Calculated properties

crystal, space group, system, method, remark, result, expt.
Sr₂LaH₇, "Immm, orthorhombic", -, "r²SCAN+rVV10, averaged at 300 K", -, mean hole effective mass mh* 0.48 m₀, -
RbKPtC₂, "P-3m1, trigonal", -, r²SCAN+rVV10, -, volumetric mass density 4.66 g/cm3; energy relative to competing phases 7 meV/atom; cohesive energy of the solid 4.79 eV/atom, -
Li₁₀CrSi₃O₁₄, "P1, triclinic", -, r²SCAN, -, heat of formation -2.5 eV/atom, -
AgHgF8, C2/m, -, GGA-PBE, -, heat of formation -0.8 eV/atom, -
KNaBe2F6, P1, -, HSE, -, calculated band gap 9.1 eV, -
Ba₂BeN₂, "I4/mmm, tetragonal", -, TPSS, doubtful, directional harmonic mean hole mass ⟨1/mh*⟩⁻¹ 0.892 m₀, -
"solid solution of 45 mol% GaAs in GaP, Mg-doped at a level of 10^18.5 cm⁻³, grown under hydrogen (10^−2 bar, 1000 °C, anion share 0.78) and thermally annealed at 500 °C", -, -, VASP (PBEsol with hybrid band edges), -, common logarithm of the number of holes per cubic centimeter 18.46; log₁₀ of the solute saturation concentration in cm⁻³ 18.86; supersaturation of the dopant -0.176 eV, -
villiaumite (NaF), -, at 3 GPa, GGA-PBEsol, -, "polycrystalline Poisson's ratio ν (Hill average) 0.260; longitudinal sound velocity vl (polycrystalline) 6.137 km/s; speed of sound (shear waves, polycrystal) 3.495 km/s; θD^el 508.7 K", "NaF (Fm-3m) at ambient pressure: transverse speed of sound = 3.33 km/s (isotropic speed), Debye temperature = 492 K (from elastic constants at 4.2 K); NaF (cubic, Fm-3m) at ambient pressure: Poisson's ratio = 0.24 (293 K, polycrystal average from single-crystal data), longitudinal speed of sound = 5.66 km/s (single crystal, 298 K)"
LiGeBr₃, "Pna2₁, orthorhombic", -, r²SCAN+rVV10, -, volumetric mass density 4.14 g/cm3; energy relative to competing phases 9 meV/atom; cohesive energy of the solid 3.05 eV/atom, -
thortveitite-type Ca₂As₂O₇, -, -, GGA-PBEsol, doubtful, directional harmonic mean hole mass ⟨1/mh*⟩⁻¹ 1.970 m₀, -
ordered In₀.₅Al₀.₅P₀.₅As₀.₅, "P3m1, trigonal", -, GFN1-xTB (tight binding), -, atomic volume 24 Å^3/atom, -
CaGeF₆, "R-3, rhombohedral", -, r²SCAN, -, volumetric mass density 3.28 g/cm3; cohesive energy of the solid 4.71 eV/atom, -
eta-Ti₃N₂, "R-3m, rhombohedral", -, r²SCAN, -, r2SCAN resistivity of a square wire of width 8 nm at 300 K 49.3 uOhm cm, -
NbTaW2, P4/mmm, -, GGA-PBEsol, -, B0 260 GPa, -
Li₂AuSn, "F-43m, cubic", at 4 GPa, GGA-PBEsol, -, electronic density of states near the Fermi level (within about 0.2 eV) 0.237 states/eV per atom; mean carrier speed at the Fermi energy 10.95 10⁵ m/s; G_VRH 31.38 GPa; VRH-averaged elastic modulus E 83.87 GPa; C11 101.0 GPa; C12 77.74 GPa, -
wurtzite GaN, -, -1% biaxial strain in the (0001) plane, SCAN, -, strain energy 3.521 meV/atom; ⟨σ∥⟩ (tension positive) -4.628 GPa, -